With GGA-PBEsol, we obtain for chalcopyrite ZnSnP2 (space group I-42d) a min. optical phonon freq. at Γ (imag. as negative) of 78.81 cm-1, a directionally averaged lattice thermal conductivity κL at 300 K of 38.53 W m⁻¹ K⁻¹, a κL perpendicular to c at 300 K of 37.38 W m⁻¹ K⁻¹, a lattice thermal conductivity κL along c at 300 K of 40.83 W m⁻¹ K⁻¹ and an isotopically pure lattice thermal conductivity κ_pure at 300 K, averaged over x, y and z of 44.46 W m⁻¹ K⁻¹. Measurements on it find a thermal conductivity of 4.2 W/(m K) (polycrystal, 300 K, flash thermal diffusivity).
Calculations on tetragonal BiGaIn₂ (space group P4/mmm, no. 123) with r2SCAN+rVV10 yield an ε2 at 3 eV excluding the intraband (Drude) term of 11 and an ε2 at 5 eV excluding the intraband (Drude) term of 2.0.
With r²SCAN, we obtain for monoclinic Ga₂PtBa₃ (space group C2/c, no. 15) an electronic DOS at the Fermi energy of 0.44 per eV per atom.
Calculations on orthorhombic Bi₃PdBa₂ (space group Pmm2, no. 25) with r2SCAN+rVV10 yield a main component Vzz of the EFG tensor at Pd of -8.32 ×10²¹ V/m², a (Vxx − Vyy)/Vzz at the Pd site of 0.55, an absolute value of the nuclear quadrupole coupling constant of palladium of 133 MHz and a frequency of the uppermost Pd NQR line of 37.9 MHz.
With r2SCAN+rVV10 with HSE06 band edges, we obtain for the orthorhombic Ag₂BaSnSe₄ (010)/rhombohedral Ba₂NF (0001) heterojunction a VBO (Ag₂BaSnSe₄ − Ba₂NF) of -0.235 eV and a CBO (Ag₂BaSnSe₄ − Ba₂NF) of -1.20 eV.
Calculations on Hg2SiSe4 (space group I-4) with r2SCAN+rVV10 yield a conduction-band effective mass of 0.15 mₑ.
With r²SCAN, we obtain for hexagonal K₄I₂O₉ (space group P6₃/mmc, no. 194) an effective hole mass parallel to the ab plane of 4.8 mₑ.
Calculations on trigonal ordered Hf₀.₅Ti₁.₅Al (space group P3̄m1, no. 164) with r²SCAN yield a worst-axis resistivity scaling figure of merit ρ0 × λ of 14.9 ×10⁻¹⁶ Ω m².
With HSE, we obtain for Al_Hf–Ti_Hf in monoclinic HfO₂ a (0/1−) acceptor level above the valence band of 0.87 eV, a (0/1−) acceptor level below the conduction band of 4.82 eV, a (1−/2−) double acceptor level above the valence band of 3.99 eV, a (1−/2−) double acceptor level below the conduction band of 1.70 eV, a (2−/3−) triple acceptor level above the valence band of 5.38 eV and a (2−/3−) triple acceptor level below the conduction band of 0.30 eV.
Calculations on the Sb_Se defect in hexagonal GaSe (space group P6̄m2, no. 187) (2i site at (2/3, 1/3, 0.15)) with r2SCAN+rVV10 with HSE06 band edges yield a (0/1−) acceptor level above the valence band of 0.21 eV and a (0/1−) acceptor level below the conduction band of 1.63 eV.
With r²SCAN, we obtain for CaLa2Pt (space group Cmcm) a N(EF) with SOC of 0.89 per eV per atom and a binding energy per atom relative to free atoms (SOC included) of 4.34 eV per atom.
With r²SCAN, we obtain for tetragonal FeCuSr₂O₃S (space group P4/nmm, no. 129) a phonon cut-off frequency ν_max of 669 cm-1, a highest longitudinal-optic mode frequency at the Brillouin zone centre of 668 cm-1, a mean phonon frequency of 246 cm-1, a Debye characteristic temperature from the first moment of the phonon spectrum of 472 K, a largest gap in the vibrational density of states (VDOS) of 20 cm-1 and a ZPE of 45.7 meV per atom.
With GGA-PBEsol, we obtain for orthorhombic V₅Ge (space group Cmmm, no. 65) a min. optical phonon freq. at Γ (imag. as negative) of 124.1 cm-1, a λep of 0.502 and an electron mean free path at 300 K of 2.902 nm.
Calculations on W on Mo's site in 2H-MoSe2 (space group P63/mmc) (in the growth that favours it most) with r2SCAN+rVV10 with HSE06 band edges (remark: further charges may be stable; The perfect crystal gains by a distortion that a defect or a carrier set off in another calculation, so it is probably unstable at 0 K, and these numbers are for the undistorted form) yield a defect formation energy ΔHD,q (q = 0, EF = EV) of 0.05 eV.
With r2SCAN+rVV10, we obtain for Ag(001) on Ta2B(101) (CuAl2 structure) a work of interfacial separation per unit area of 2.88 J m-2, a work of adhesion (capped at twice the metal surface energy) of 2.59 J m-2, a contact angle θ of 0 ° and an interface spacing of 2.02 Å.
With r²SCAN, we obtain for SrIn2O4 (space group Fd-3m) a shear modulus of elasticity of 30.8 GPa, a modulus of elasticity of 85.7 GPa, a lateral contraction ratio ν of 0.39, a crystallographic density Dx of 5.96 g cm⁻³, an incompressibility K of 129 GPa and an elastic anisotropy index Aᵁ of 2.7.
With r²SCAN, we obtain for cubic Cr₅InSe₈ (space group F4̄3m, no. 216) a main component Vzz of the EFG tensor at In of 0.00 ×10²¹ V/m².
With HSE, we obtain for cubic K₂PbNiN₆O₁₂(110) (space group Fm3̄, no. 202) (terminated by O over 2 O, 2 N, O and 2 O, from the bulk band edges) a valence band maximum below the vacuum level of 7.60 eV.
With r²SCAN, we obtain for orthorhombic SrGeS₂ (space group Pmc2₁, no. 26) (T/K = 600) a lattice thermal conductivity along the a axis within a single 100 nm grain of 1.3 W m⁻¹ K⁻¹, a lattice contribution to the thermal conductivity along b within one grain of size 100 nm of 0.96 W m⁻¹ K⁻¹ and a grain-interior phonon thermal conductivity parallel to c at 100 nm grain size of 0.87 W m⁻¹ K⁻¹.
With HSE, we obtain for orthorhombic In₂O₃ (space group Pbcn, no. 60) a computed band gap Eg of 2.53 eV. Experiment gives In2O3 (Ia-3) a band gap of 2.7 eV (300 K, indirect).
Calculations on monoclinic Al₂O₃ (100) deposited on tetragonal CdGeAs₂ (100) with r2SCAN+rVV10 yield an interface separation energy of 0.45 J m-2, a shortest interfacial contact distance of 2.03 Å and an interface dipole (ID) of -0.85 eV.
With r²SCAN, we obtain for the Hg_Al defect in tetragonal NbAlO₄ (space group I4₁md, no. 109) (1 in every 6 substituted) (remark: doubtful: a missing or small moment may come from starting with too little spin, or none) an energy of substitution of 9.59 eV.
With r2SCAN+rVV10, we obtain for trigonal Bi₂Cs₃Br₉ (space group P3̄m1, no. 164) a bromine 4p band centre (filled states only, valence band top at zero) of -1.58 eV.
With r²SCAN, we obtain for rhombohedral Cu₉ZrSc₂ (space group R3̄m, no. 166) a colour parameter L* of 80, a CIELAB a* of 0.00, a CIELAB b* (+ yellow, − blue) of 11 and a CIELAB chroma of 11.